compound & method & cell volume \\
\hline
PuTe (NaCl type, Fm-3m, 8 atoms per cell) & experiment & 236.4 Å³, or 29.55 Å³ per atom \\
ScRu3C (filled Cu3Au type, Pm-3m, 5 atoms per cell, slightly carbon-deficient ScRu3C1-x, in equilibrium with Ru and C) & experiment & 65.5 Å³, or 13.10 Å³ per atom \\
YbTe (Fm-3m, Z = 4) & experiment & 256.9 Å³, or 32.11 Å³ per atom \\
YNi5 (P6/mmm, 6 atoms per cell) & experiment & 82.38 Å³, or 13.73 Å³ per atom \\
WSe2 (P63/mmc, 6 atoms per cell, diffraction) & experiment & 120.9 Å³, or 20.15 Å³ per atom \\
TlZnF3 (6L hexagonal perovskite, P63/mmc, Z = 6) & experiment & 442.8 Å³, or 14.76 Å³ per atom \\
Na2H6PtO6 (P-3, Z = 1, diffraction) & experiment & 140 Å³, or 9.33 Å³ per atom \\
MgCO3 (R-3c, hexagonal axes, Z = 6) & experiment & 279.3 Å³, or 9.31 Å³ per atom \\
K2MnH4S2O10 (P-1, Z = 2, diffraction) & experiment & 453.6 Å³, or 11.94 Å³ per atom \\
LiPF6 (rhombohedral, hexagonal axes, R-3, hexagonal axes, 24 atoms per cell) & experiment & 266.5 Å³, or 11.10 Å³ per atom \\
KCl (fcc, Fm-3m, 8 atoms per cell) & experiment & 250 Å³, or 31.26 Å³ per atom \\
EuZn2Sb2 (trigonal, P-3m1, 5 atoms per cell, single crystal, single-crystal X-ray diffraction) & experiment & 132.7 Å³, or 26.55 Å³ per atom \\
AuCd (B2 (CsCl type), Pm-3m, Z = 1, 670 K) & experiment & 37.26 Å³, or 18.63 Å³ per atom \\
Cs2NaDyCl6 (elpasolite (cubic K2NaAlF6 type), Fm-3m, 40 atoms per cell, powder X-ray diffraction) & experiment & 1240 Å³, or 31.00 Å³ per atom \\
Zn4B6SO12 (I-43m, Z = 2, 300 K, diffraction) & experiment & 445.3 Å³, or 9.68 Å³ per atom \\
Tm2Ni21B6 (Fm-3m, 116 atoms per cell, diffraction) & experiment & 1202 Å³, or 10.36 Å³ per atom \\
BaHgS2 (Pmc21, Z = 4, 296 K, diffraction) & experiment & 445.7 Å³, or 27.86 Å³ per atom \\
HgCl (I4/mmm, 8 atoms per cell, diffraction) & experiment & 218.8 Å³, or 27.35 Å³ per atom \\
Fe16N2 (α'', I4/mmm, Z = 1) & experiment & 205.9 Å³, or 11.44 Å³ per atom \\
ThTe2WO9 (I41/a, 208 atoms per cell, 293 K, diffraction) & experiment & 2939 Å³, or 14.13 Å³ per atom \\
Ca(OH)2 (hexagonal, P-3m1, 5 atoms per cell, powder, phase in biochar gasified at 700 C, XRD Rietveld refinement) & experiment & 54.98 Å³, or 11.00 Å³ per atom \\
Zn2SnO4 (Fd-3m, 56 atoms per cell, powder XRD) & experiment & 654.6 Å³, or 11.69 Å³ per atom \\
LiCl (NaCl type, Fm-3m, Z = 4, derived from density with Avogadro number 6.2e23, from measured density) & experiment & 133.4 Å³, or 16.68 Å³ per atom \\
UCo2 (C15, Fd-3m, 24 atoms per cell, X-ray diffraction) & experiment & 341.9 Å³, or 14.25 Å³ per atom \\
Sb2Te2S (R-3m, hexagonal axes, 15 atoms per cell) & experiment & 443.5 Å³, or 29.56 Å³ per atom \\
NO2 (Im-3, Z = 12, diffraction) & experiment & 469.1 Å³, or 13.03 Å³ per atom \\
NiSn (NiAs type, P63/mmc, 4 atoms per cell, 298 K) & experiment & 72.7 Å³, or 18.18 Å³ per atom \\
WO3 (Pm-3m, Z = 1, powder) & experiment & 53.66 Å³, or 13.42 Å³ per atom \\
Pd3Sn (Pm-3m, Z = 1, 296 K, powder XRD) & experiment & 62.95 Å³, or 15.74 Å³ per atom \\
CdC6O4N8H6 (P3121, Z = 3, 293 K, diffraction) & experiment & 1077 Å³, or 14.36 Å³ per atom \\
CdSiP2 (tetragonal, I-42d, Z = 4) & experiment & 336 Å³, or 21.00 Å³ per atom \\
NaNO3 (soda-niter, R-3c, hexagonal axes, 30 atoms per cell) & experiment & 376.4 Å³, or 12.55 Å³ per atom \\